First-principles data

ilmenite CdTiO3 in R-3; GW (G0W0 from r²SCAN); theoretical smallest direct band-gap energy E_g,dir 4.96 eV; Z factor at the valence band edge 0.75; renormalisation factor Z at the conduction-band minimum 0.76; theoretical band gap with SOC 4.85 eV; theoretical minimum direct band gap with spin-orbit coupling 4.96 eV; vs lab value: CdTiO3 (R-3): band gap = 3.98 eV (film, 125.07 nm, UV-Vis transmission), band gap = 4.0 eV (film, 151.04 nm, UV-Vis transmission)
Ge₂OF₅ in C2/m; hybrid DFT (HSE06); theoretical smallest direct band-gap energy E_g,dir 5.76 eV; theoretical band gap with SOC 5.17 eV
In₂ScLiI₆ in R3; r²SCAN+rVV10; theoretical smallest direct band-gap energy E_g,dir 2.14 eV; theoretical band gap with SOC 1.90 eV
cubic vanadium monoxide, at the r2SCAN+U geometry; B3LYP; theoretical smallest direct band-gap energy E_g,dir 3.68 eV
K3ScSb2 in Ibam; hybrid DFT (HSE06); theoretical smallest direct band-gap energy E_g,dir 1.68 eV; theoretical band gap with SOC 1.65 eV; theoretical minimum direct band gap with spin-orbit coupling 1.65 eV
Co₂TlBr₆ in C2/c; r²SCAN+U+rVV10; theoretical smallest direct band-gap energy E_g,dir 0.20 eV; theoretical band gap with SOC 0.17 eV
ZrTh₂Ca₃N₆ in C2/m; hybrid DFT (HSE06); theoretical smallest direct band-gap energy E_g,dir 2.11 eV; theoretical band gap with SOC 1.70 eV; theoretical minimum direct band gap with spin-orbit coupling 1.86 eV
V₇GaAg₇GdF₄₈ in Cm; hybrid DFT (HSE06); theoretical smallest direct band-gap energy E_g,dir 1.74 eV
BiMg₄CaSrSb₃ in P3m1; hybrid DFT (HSE06); theoretical smallest direct band-gap energy E_g,dir 1.85 eV
gamma-diantimony trioxide; hybrid DFT (HSE06); theoretical smallest direct band-gap energy E_g,dir 3.72 eV; vs lab value: Sb2O3 (Pccn): band gap = 3.32 eV (powder, UV-Vis diffuse reflectance)
SnIn₅Sb₃Te in P1; hybrid DFT (HSE06); theoretical smallest direct band-gap energy E_g,dir 0.31 eV
KCO2N3 in P21/c; hybrid DFT (HSE06); theoretical smallest direct band-gap energy E_g,dir 4.72 eV; theoretical band gap with SOC 4.72 eV
Fe₂TlCl₆ in C2; hybrid DFT (HSE06); theoretical smallest direct band-gap energy E_g,dir 1.88 eV; theoretical band gap with SOC 1.79 eV
Sn₃NiLi₂O₈ in R3̄m; hybrid DFT (HSE06); theoretical smallest direct band-gap energy E_g,dir 3.54 eV; theoretical band gap with SOC 3.54 eV
BeSrRbCl₅ in C2/c; r²SCAN+rVV10; theoretical smallest direct band-gap energy E_g,dir 6.01 eV
Cs₃AsTe₄ in Pnma; hybrid DFT (HSE06); theoretical smallest direct band-gap energy E_g,dir 1.13 eV
ZnIn2SeS3 in P1; GW (G0W0 from r²SCAN); theoretical smallest direct band-gap energy E_g,dir 2.71 eV; Z factor at the valence band edge 0.77; renormalisation factor Z at the conduction-band minimum 0.80; theoretical band gap with SOC 2.68 eV; theoretical minimum direct band gap with spin-orbit coupling 2.68 eV
ordered BaTe₀.₂₅Se₀.₂₅S₀.₅ in P2/m; GW (G0W0 from r²SCAN); theoretical smallest direct band-gap energy E_g,dir 3.27 eV; Z factor at the valence band edge 0.78; renormalisation factor Z at the conduction-band minimum 0.81; theoretical band gap with SOC 3.11 eV; theoretical minimum direct band gap with spin-orbit coupling 3.11 eV
LAH (LiAlH₄) in Pbcn; hybrid DFT (HSE06); theoretical smallest direct band-gap energy E_g,dir 5.38 eV
AgSrSBr in R3̄m; hybrid DFT (HSE06); theoretical smallest direct band-gap energy E_g,dir 2.75 eV; theoretical band gap with SOC 2.73 eV
Sn₂Te₅ in C2/m; GW (G0W0 from HSE06); theoretical smallest direct band-gap energy E_g,dir 0.85 eV; Z factor at the valence band edge 0.77; renormalisation factor Z at the conduction-band minimum 0.76; theoretical band gap with SOC 0.41 eV; theoretical minimum direct band gap with spin-orbit coupling 0.83 eV
SnPtS in P2₁3; hybrid DFT (HSE06); theoretical smallest direct band-gap energy E_g,dir 1.48 eV; calculated density 9.97 g/cc; signed distance to the hull of all other phases (positive above) -83 meV per atom; vs lab value: SnPtS (orthorhombic): density = 10.06 g/cm³ (X-ray density)
NaAg3HfSe4 in P-43m; hybrid DFT (HSE06); theoretical smallest direct band-gap energy E_g,dir 2.63 eV; theoretical band gap with SOC 2.10 eV; theoretical minimum direct band gap with spin-orbit coupling 2.60 eV
IrSr₃O₆ in R3̄; hybrid DFT (HSE06); theoretical smallest direct band-gap energy E_g,dir 2.24 eV
W₃CrLi₄O₁₂ in P1; hybrid DFT (HSE06); theoretical smallest direct band-gap energy E_g,dir 1.17 eV
KHgI₃·H₂O in Pna2₁; hybrid DFT (HSE06); theoretical smallest direct band-gap energy E_g,dir 2.63 eV; theoretical band gap with SOC 2.34 eV; theoretical minimum direct band gap with spin-orbit coupling 2.34 eV
Li₄Ge₅O₁₂ in P1̄; hybrid DFT (HSE06); theoretical smallest direct band-gap energy E_g,dir 5.11 eV; theoretical band gap with SOC 5.08 eV
ordered ZnTe₀.₂Se₀.₈ in I4̄m2; hybrid DFT (HSE06); theoretical smallest direct band-gap energy E_g,dir 1.99 eV; calculated density 5.26 g/cc; signed distance to the hull of all other phases (positive above) 14 meV per atom
Sr2InAlTe5 in Cmc21; hybrid DFT (HSE06); theoretical smallest direct band-gap energy E_g,dir 1.41 eV; theoretical band gap with SOC 1.05 eV; theoretical minimum direct band gap with spin-orbit coupling 1.21 eV
SnCs₈Sb₄ in Fd3̄m; hybrid DFT (HSE06); theoretical smallest direct band-gap energy E_g,dir 0.55 eV; theoretical band gap with SOC 0.46 eV
BaBeSiO4 in Cm; hybrid DFT (HSE06); theoretical smallest direct band-gap energy E_g,dir 6.38 eV; theoretical band gap with SOC 6.32 eV
MoAlO₃ in P2₁/m; r²SCAN+U; theoretical smallest direct band-gap energy E_g,dir 3.51 eV